Calculated properties

monoclinic strontium aluminum fluoride (P2<sub>1</sub>/c), Si dopant on an Al site (SiAl), crystallographic site 4e, x/a = 0.3, y/b = 0.21, z/c = 0.66 | r2SCAN with HSE06 band edges | ε(1+/1-) − E<sub>v</sub> 7.74 eV | E<sub>c</sub> − ε(1+/1-) 2.08 eV
Cu3AsS4 (I-42m), +2.4% biaxial strain in the (100) plane, other dimensions held | DFT (PBEsol) | density of electronic states g(E) within roughly 0.2 eV on either side of the Fermi level 0.235 states/eV per atom | energy relative to the unstrained structure 10.65 meV per atom | average in-plane stress (tensile positive) 3.946 GPa
rhombohedral MgHg<sub>3</sub>SeTe<sub>3</sub> (R3m), biaxially strained by -1.6% in the (0001) plane | SOGGA | minimum optical phonon frequency ω<sub>min</sub> at the Γ point (imaginary modes negative) 16.51 cm⁻¹
trigonal Hf<sub>2</sub>TiAs<sub>3</sub> (P-3m1) | DFT (r2SCAN) | mean Bader effective charge Q<sub>B</sub> of Hf 1.75 e | mean Bader effective charge Q<sub>B</sub> of Ti 1.43 e | mean Bader effective charge Q<sub>B</sub> of As -1.64 e
tetragonal BaScSb (P4/nmm) | r2SCAN+rVV10 | imaginary part of the dielectric constant due to interband transitions at 3 eV 9.9 | imaginary part of the dielectric constant due to interband transitions at 5 eV 7.0
cubic phosphorus trifluoride (P2<sub>1</sub>3) | BSE on r2SCAN | P K-edge linear dichroism 0.00 Mb | Bethe-Salpeter exciton binding energy E<sub>b</sub> of the first P 1s absorption peak 7.1 eV
trigonal silver aluminium sulfide (P3m1) | DD-RSH-CAM | calculated band gap 3.10 eV [measured: AgAlS2 (I-42d): band gap = 3.13 eV (single crystal, room-temperature gap)]
Ca2Zr2N5 (P4/mmm) | SG4 | E<sub>form</sub> -0.76 eV per atom
triclinic BiSbCl<sub>6</sub> (P1) | r2SCAN+rVV10 shifted to the HSE06 gap | refractive index n (λ → ∞) 2.06 | ε<sub>∞</sub> 4.24 | real refractive index (589 nm) 2.15 | optical anisotropy Δn in the long-wavelength limit 0.151 | Δn(589 nm) 0.192 | Abbe number (ν<sub>d</sub>) 16
rhombohedral SrBiMnFeO<sub>6</sub> (R3) | r2SCAN + spin-orbit coupling | orbital moment per Bi atom (M ∥ c) -0.003 Bohr magnetons | m<sub>L</sub>(Bi) with spins along the a direction -0.004 Bohr magnetons
tetragonal Ba<sub>2</sub>In<sub>5</sub>Al<sub>3</sub> (P-4m2) | LAK (remark: doubtful) | density of electronic states g(E) within roughly 0.2 eV on either side of the Fermi level 0.245 states/eV per atom
TiO<sub>2</sub>(100) (P4<sub>2</sub>/mnm)/Te(10-10) interface | r2SCAN+rVV10 with HSE06 band edges | valence band lineup (TiO<sub>2</sub> measured from Te) -3.04 eV | conduction band lineup (TiO<sub>2</sub> measured from Te) -0.0747 eV
cubic Sr<sub>6</sub>TaO<sub>8</sub> (Fm-3m) | DFT (r2SCAN) | electric field gradient (EFG) V<sub>zz</sub> at strontium nuclei 7.86 ×10²¹ V/m² | (V<sub>xx</sub> − V<sub>yy</sub>)/V<sub>zz</sub> at the Sr site 0.38 | abs(C<sub>Q</sub>) for Sr 58.0 MHz | highest nuclear quadrupole resonance frequency of strontium 9.55 MHz | electric field gradient (EFG) V<sub>zz</sub> at tantalum nuclei 0.00 ×10²¹ V/m²
monoclinic sodium hexachlorostannate(IV) (P2<sub>1</sub>/c) | r2SCAN+rVV10 | avg. Bader vol. (Na) 9.6 Å^3 | avg. Bader vol. (Sn) 12.3 Å^3 | avg. Bader vol. (Cl) 30.9 Å^3
monoclinic YbZrSi<sub>2</sub>O<sub>7</sub> (C2) | r2SCAN shifted to the HSE06 gap | refractive index n (λ → ∞) 1.99 | ε<sub>∞</sub> 3.98 | real refractive index (589 nm) 2.81 | optical anisotropy Δn in the long-wavelength limit 0.305 | Δn(589 nm) 1.386 | lowest photon energy with direct absorption coefficient α<sub>dir</sub> ≥ 1 μm⁻¹ 2.05 eV
triclinic C<sub>10</sub>H<sub>23</sub>N<sub>2</sub>O<sub>2</sub>PS<sub>2</sub> (P-1) | r2SCAN+rVV10 | minimum hydrogen–nitrogen bond distance d<sub>min</sub> 1.01 Å | minimum carbon–hydrogen bond distance d<sub>min</sub> 1.09 Å | minimum carbon–nitrogen bond distance d<sub>min</sub> 1.33 Å | minimum carbon–oxygen bond distance d<sub>min</sub> 1.47 Å | minimum phosphorus–oxygen bond distance d<sub>min</sub> 1.58 Å | minimum carbon–sulfur bond distance d<sub>min</sub> 1.69 Å